HSE06@PBE predicts that rhombohedral HgSrO2 in R-3m, rhombohedral has a theoretical smallest direct gap of 4.315 eV.
DFT-r2SCAN gives tetragonal PaLiN2 in I41/amd, tetragonal an electronic permittivity of 7.52, a lowest optical vibration at Γ of 129 cm⁻¹, a highest vibration at Γ, with the longitudinal shift of 735 cm⁻¹, a lowest polar vibration of 214 cm⁻¹ and a static birefringence of 1.15.
DFT-r2SCAN gives FeSi-type BeAu a density of 13.29 g/cm³, a cohesive energy of 3.74 eV/atom and a states at Fermi level of 0.268 per eV per atom.
the Bethe-Salpeter equation (on r2SCAN's bands) predicts that K2HfS2F2 in C2/m has a binding energy of the lowest singlet exciton by the Bethe-Salpeter equation of 0.889 eV, a height of the first bright exciton above the lowest singlet of 0.000 meV, a separation of the lowest singlet from the first that isn't dark of 0.000 meV, a total oscillator strength of the first bright exciton of 2.05 per nm³, a best-polarised oscillator strength of the first bright exciton of 6.2 per nm³ and a height of the lowest singlet exciton above the lowest triplet of 125.4 meV.
DFT-r2SCAN predicts that orthorhombic Al3Cr8B6 in Cmmm, orthorhombic has an energy of formation of -0.4 eV per atom.
PBEsol+DMFT at 600 K predicts that BaCrCl4 in I4/mcm (double counting: following, kelvin: 600) has a magnetic ions' share of the states at the poorer edge of the gap by DMFT, taken as 0 if there is no gap or a wide band sets it of 76 % and a mean lasting moment of the Cr atoms by DMFT of 4.0 μB.
r2SCAN+rVV10 gives orthorhombic BaSe in Cmcm, orthorhombic a density of 5.38 g/cm³, an energy above competing phases of 115 meV/atom and a cohesive energy of 4.74 eV/atom. Experimentally, BaSe (B1, Fm-3m) has a density of 5.02 g/cm³. Experimentally, BaSe (Fm-3m) has a cohesive energy of 800 kJ/mol (heats of formation).
r2SCAN+U gives monoclinic RuCrCl6 in P2/c, monoclinic an energy of formation of -1.1 eV per atom.
HSE06+D3 gives TlAlSi2As4 in Ima2 a volume of 26 Å³ per atom.
Boltzmann equation in PET-MAD (on a structure that the potential relaxed and DFT didn't) predicts that La2GaRhO6 in R-3 (temperature: 300) has a free path beyond which half of the heat is carried at 300 K by the Boltzmann equation in a learned potential of 1.2 nm.
DFT-HSE06 gives orthorhombic ZnNa2S2 in Ibam, orthorhombic a theoretical band gap of 3.7 eV.
r2SCAN0 gives tetragonal LiNaCl2 in P4/nmm, tetragonal a net moment of 0.0 μB per atom.
DFT-PBEsol predicts that 2H-AlCuO2 has a lowest optical phonon at the zone centre (negative if imaginary) of 72.42 cm⁻¹, a mean lattice thermal conductivity at 300 K of 59.86 W/(m K), a lattice thermal conductivity across the c axis at 300 K of 53.14 W/(m K), a lattice thermal conductivity along the c axis at 300 K of 73.30 W/(m K) and a mean lattice thermal conductivity at 300 K with a single isotope of each element of 60.69 W/(m K). When AlCuO2 (delafossite, R-3m) is measured, the thermal conductivity is 3.5 W/(m K) (298 K) and the thermal conductivity is 3.5 W/(m K) (298 K, bulk material).
r2SCAN+rVV10 gives LaTeCl in Pnma an energy of formation of -2.4 eV per atom.
r2SCAN+rVV10 gives Rb2AsTe3 in P-1 a density of 4.38 g/cm³ and a cohesive energy of 2.69 eV/atom.
PET-MAD-S 1.6 (machine-learned potential) gives rhombohedral Sn2Si5C2Ge5 in R3m, rhombohedral a shear modulus (Hill average) of 47.72 GPa, a Young's modulus (Hill average) of 120.3 GPa, an elastic constant C11 of 142.3 GPa, an elastic constant C12 of 52.36 GPa, an elastic constant C13 of 44.20 GPa and an elastic constant C33 of 189.8 GPa.
r2SCAN+rVV10 predicts that hexagonal Ga2CaAs2 in P63/mmc, hexagonal has a mean electron mass of 0.25 electron masses.
PET-OMAD-S (machine-learned potential) predicts that cubic Pd3NiSc4Sb4 in P-43m, cubic has a transverse speed of sound in a polycrystal of 2.612 km/s and an elastic Debye temperature of 318.9 K.
DFT-HSE06 gives orthorhombic MnPF6I in Imma, orthorhombic an energy of formation of -2.5 eV per atom.
DFT-PBEsol predicts that Ti2NbB6 in R-3m has a density of states within about 0.4 eV of the Fermi level of 0.232 states/eV per atom, a shear modulus (Hill average) of 253.9 GPa, a Young's modulus (Hill average) of 584.2 GPa, a highest zone-centre vibration of the computed cell of 894.6 cm⁻¹, an energy of mixing from TiB2 and NbB2 in the P6/mmm structure of -16.50 meV/atom and a Poisson's ratio (Hill average) of 0.150.
PBEsol on HSE06 bands+SOC gives wurtzite ZnO in P63mc (at 8 GPa) an electron mobility at 300 K (mean over directions) of 257.4 cm²/(V s), an electron mobility at 300 K (in the basal plane) of 280.4 cm²/(V s) and an electron mobility at 300 K (along c) of 211.3 cm²/(V s). In experiments on ZnO (hexagonal, P63mc), the electron mobility is 150 cm²/(V s) (single crystal, 9.3e+16 carriers per cm³, in the basal plane, Hall mobility, hydrothermal, n-type) and the electron mobility is 96 cm²/(V s) (single crystal, 6.6e+17 carriers per cm³, along c, Hall mobility, hydrothermal, n-type). In experiments on ZnO (zincite, P63mc) at ambient pressure, the electron mobility is 200 cm²/(V s) (lattice mobility).
DFT-PBEsol gives tetragonal B2AsSb in P-4m2, tetragonal ((001) biaxial strain, ε = +1.2%) a transverse speed of sound in a polycrystal of 4.194 km/s and an elastic Debye temperature of 545.5 K.
HSEsol predicts that Fr4RbAu5 in P4/m has a net moment of 0.0 μB per atom.
DFT-r2SCAN predicts that orthorhombic Pd2Ta in Immm, orthorhombic has a share of sunlight that a flat surface absorbs of 44 %, a plasmonic quality −ε1/ε2 at 633 nm of 0.00, a reflectance at 633 nm of 52 %, a transmittance of daylight through a film 10 nm thick of 22 %, a contrast of the reflectance between polarisations at 633 nm of 6 points and a ratio of the second-greatest to the greatest of the three principal plasma energies of 0.93.
r2SCAN+rVV10 gives monoclinic EuO2H (remark: the magnetic order is undecided) a net moment of 0.0 μB per atom.
DFT-r2SCAN predicts that LuCuW2O8 in P-1 has a density of 8.08 g/cm³, an energy above competing phases of 11 meV/atom and a cohesive energy of 6.32 eV/atom.
DFT-r2SCAN gives alpha-quartz SiO2 in P3221, trigonal a theoretical least direct gap of 6.89 eV. Experimentally, SiO2 (P42/mnm) has an optical gap of 8.75 eV (single crystal, 290 K, optical absorption threshold).
r2SCAN+U+rVV10 fit to orders predicts that tetragonal MnNiK2Cl6 in P4/mbm, tetragonal (transition: Néel) has a Curie-Weiss temperature by the fit to orders of -239 K, a magnon bandwidth by the fit to orders of 131 meV and a magnon speed by the fit to orders of 14.3 km/s.
DFT-r2SCAN gives tetragonal Pd3Ba2O4Br2 in I4/mmm, tetragonal (remark: the magnetic order is undecided) a net moment of 0.0 μB per atom.
DFT-r2SCAN predicts that tetragonal PdCs2Cl2F3 in I4/mmm, tetragonal has a volume of 28 Å³ per atom.
DFT-PBE predicts that rock-salt ZrC in Fm-3m, cubic (at p = 6 GPa) has a density of states within about 0.2 eV of the Fermi level of 0.152 states/eV per atom, a mean Fermi velocity of 5.617 10⁵ m/s, a Drude plasma energy (mean over directions) of 3.183 eV and a resistivity times mean free path, ρλ (mean over directions) of 31.34 10⁻¹⁶ Ω m².
DFT-r2SCAN predicts that hexagonal AcB6 in P6/mmm, hexagonal has a density of 5.19 g/cm³, an energy above competing phases of 508 meV/atom, a cohesive energy of 5.91 eV/atom and a states at Fermi level of 0.26 per eV per atom.